Calculated properties

- cubic CoMo₃ (space group Pm3̄n, No. 223): PBEsol+DMFT Sommerfeld coefficient γ 19.252 mJ/(mol K²)
- A-type Lu₂O₃: r²SCAN phonon entropy Sph(50 K) 11.5 J/(mol K), phonon entropy Sph(100 K) 36.5 J/(mol K), phonon entropy Sph(200 K) 82.0 J/(mol K), phonon entropy Sph(298 K) 119.0 J/(mol K), phonon entropy Sph(600 K) 196.0 J/(mol K), phonon entropy Sph(1000 K) 257.5 J/(mol K) [observed: Lu2O3 (Ia-3): standard entropy 109.9 J/(mol K) (298 K, low-temperature calorimetry)]
- orthorhombic CaO₄Sc₂ (space group Cmcm, No. 63): r²SCAN Cv(50 K) 10.5 J/(mol K), Cv(100 K) 44.8 J/(mol K), Cv(200 K) 106.4 J/(mol K), Cv(298 K) 136.5 J/(mol K), Cv(600 K) 163.1 J/(mol K), Cv(1000 K) 170.1 J/(mol K)
- hexagonal CoFe₃Mo₂ (space group P6₃/mmc, No. 194): r²SCAN E above hull 198 meV atom⁻¹, cohesive energy of the solid 4.89 eV per atom, electronic DOS g(EF) 0.91 per eV per atom, Sommerfeld constant without mass enhancement 12.84 mJ/(mol K²), mass density 9.02 g/cm^3
- tetragonal AlInSe₄Zn (space group I4̄, No. 82): r2SCAN+rVV10 Cv(50 K) 59.5 J/(mol K), Cv(100 K) 110.6 J/(mol K), Cv(200 K) 150.5 J/(mol K), Cv(298 K) 162.4 J/(mol K), Cv(600 K) 171.5 J/(mol K), Cv(1000 K) 173.6 J/(mol K)
- tetragonal CoGeSc (space group P4/nmm, No. 129): r²SCAN E above hull 39 meV atom⁻¹, cohesive energy of the solid 4.86 eV per atom, electronic DOS g(EF) 0.35 per eV per atom, Sommerfeld constant without mass enhancement 2.46 mJ/(mol K²), mass density 6.12 g/cm^3
- tetragonal GaRh₃Sc₄ (space group P4/mmm, No. 123): r²SCAN E above hull 11 meV atom⁻¹, cohesive energy of the solid 5.37 eV per atom, electronic DOS g(EF) 0.34 per eV per atom, Sommerfeld constant without mass enhancement 6.40 mJ/(mol K²), mass density 6.78 g/cm^3
- Cd4Te3S (space group Pmm2): r2SCAN+rVV10 Cv(50 K) 96.8 J/(mol K), Cv(100 K) 153.6 J/(mol K), Cv(200 K) 184.8 J/(mol K), Cv(298 K) 192.8 J/(mol K), Cv(600 K) 197.6 J/(mol K), Cv(1000 K) 199.2 J/(mol K)
- orthorhombic Ir₅NiZr₆ (space group Immm, No. 71): r²SCAN E above hull 99 meV atom⁻¹, cohesive energy of the solid 6.99 eV per atom, electronic DOS g(EF) 0.63 per eV per atom, Sommerfeld constant without mass enhancement 17.8 mJ/(mol K²), mass density 12.32 g/cm^3, formation enthalpy with spin-orbit coupling -0.785 eV per atom
- trigonal Al₂ScSi₂ (space group P3̄m1, No. 164): r²SCAN E above hull 60 meV atom⁻¹, cohesive energy of the solid 4.43 eV per atom, electronic DOS g(EF) 0.34 per eV per atom, Sommerfeld constant without mass enhancement 4.00 mJ/(mol K²), mass density 2.79 g/cm^3
- La3CoAg2 (space group Cmmm): r²SCAN E above hull 66 meV atom⁻¹, cohesive energy of the solid 3.85 eV per atom, electronic DOS g(EF) 0.72 per eV per atom, Sommerfeld constant without mass enhancement 10.20 mJ/(mol K²), mass density 7.18 g/cm^3
- tetragonal CaCuGaGe₂ (space group I4̄m2, No. 119): r²SCAN E above hull 86 meV atom⁻¹, cohesive energy of the solid 3.64 eV per atom, electronic DOS g(EF) 0.21 per eV per atom, Sommerfeld constant without mass enhancement 2.50 mJ/(mol K²), mass density 5.65 g/cm^3
- orthorhombic BiHfZr (space group Pnma, No. 62): r²SCAN E above hull 30 meV atom⁻¹, cohesive energy of the solid 5.08 eV per atom, electronic DOS g(EF) 0.57 per eV per atom, Sommerfeld constant without mass enhancement 4.02 mJ/(mol K²), mass density 11.27 g/cm^3, formation enthalpy with spin-orbit coupling -0.270 eV per atom
- tetragonal CaPdSn (space group P4/nmm, No. 129), fixed CaNiSn cell: PBEsol+DMFT Sommerfeld coefficient γ 4.134 mJ/(mol K²)
- amorphous Fe₇₃P₁₉B₈: r²SCAN (remark: a learned potential made the glass) phonon entropy at room temperature 3.19 k_B per atom, phonon zero-point energy 44.8 meV atom⁻¹
- hexagonal AuLa₆Te₂ (space group P6̄2m, No. 189): r2SCAN+rVV10 E above hull 19 meV atom⁻¹, cohesive energy of the solid 4.81 eV per atom, electronic DOS g(EF) 0.84 per eV per atom, Sommerfeld constant without mass enhancement 17.82 mJ/(mol K²), mass density 7.52 g/cm^3, formation enthalpy with spin-orbit coupling -1.014 eV per atom
- orthorhombic B₄MnSm (space group Pbam, No. 55): r²SCAN E above hull 0.0 meV atom⁻¹, electronic DOS g(EF) 0.26 per eV per atom, Sommerfeld constant without mass enhancement 3.66 mJ/(mol K²), mass density 6.77 g/cm^3, total magnetization excluding 4f moments 0.00 μB per formula unit
- MnP-type TeZr: r²SCAN phonon entropy Sph(50 K) 7.8 J/(mol K), phonon entropy Sph(100 K) 26.4 J/(mol K), phonon entropy Sph(200 K) 55.0 J/(mol K), phonon entropy Sph(298 K) 73.8 J/(mol K), phonon entropy Sph(600 K) 107.8 J/(mol K), phonon entropy Sph(1000 K) 133.2 J/(mol K)
- tetragonal IrPd₆Pt (space group P4/mmm, No. 123): PBEsol+DMFT Sommerfeld coefficient γ 33.712 mJ/(mol K²)
- CoSb₂ intermetallic: r²SCAN relative volume change upon formation from the pure elements -18.4 %, enthalpy of formation from the elements -29.01 kJ/mol, ΔE vs. competing phases 9.6 kJ/mol, elastic modulus (E) 178 GPa, bulk modulus B 107 GPa, shear modulus G 73 GPa
- orthorhombic CaNiSc₂ (space group Pmc2₁, No. 26): PET-OMat, harmonic, on a structure that the potential relaxed and DFT didn't ω_upper/ω_lower of the lowest phonon gap (MLIP, 1 if none) 1, zero-point vibrational energy (ZPVE) from a machine-learning interatomic potential 27.2 meV atom⁻¹, harmonic lattice entropy at 298 K from ML force field phonons 146.4 J/(mol K)
- rhombohedral Ge₂Pd₆Pt (space group R3̄m, No. 166): r²SCAN E above hull 74 meV atom⁻¹, cohesive energy of the solid 4.54 eV per atom, electronic DOS g(EF) 0.41 per eV per atom, Sommerfeld constant without mass enhancement 8.73 mJ/(mol K²), mass density 11.71 g/cm^3, formation enthalpy with spin-orbit coupling -0.311 eV per atom
- tetragonal AlAu₂Ti (space group P4/mmm, No. 123): PBEsol+DMFT Sommerfeld coefficient γ 12.576 mJ/(mol K²)
- tetragonal Fe₄PtTi₅ (space group P4/mmm, No. 123): r²SCAN E above hull 42 meV atom⁻¹, cohesive energy of the solid 5.14 eV per atom, electronic DOS g(EF) 0.62 per eV per atom, Sommerfeld constant without mass enhancement 14.7 mJ/(mol K²), mass density 7.83 g/cm^3, formation enthalpy with spin-orbit coupling -0.365 eV per atom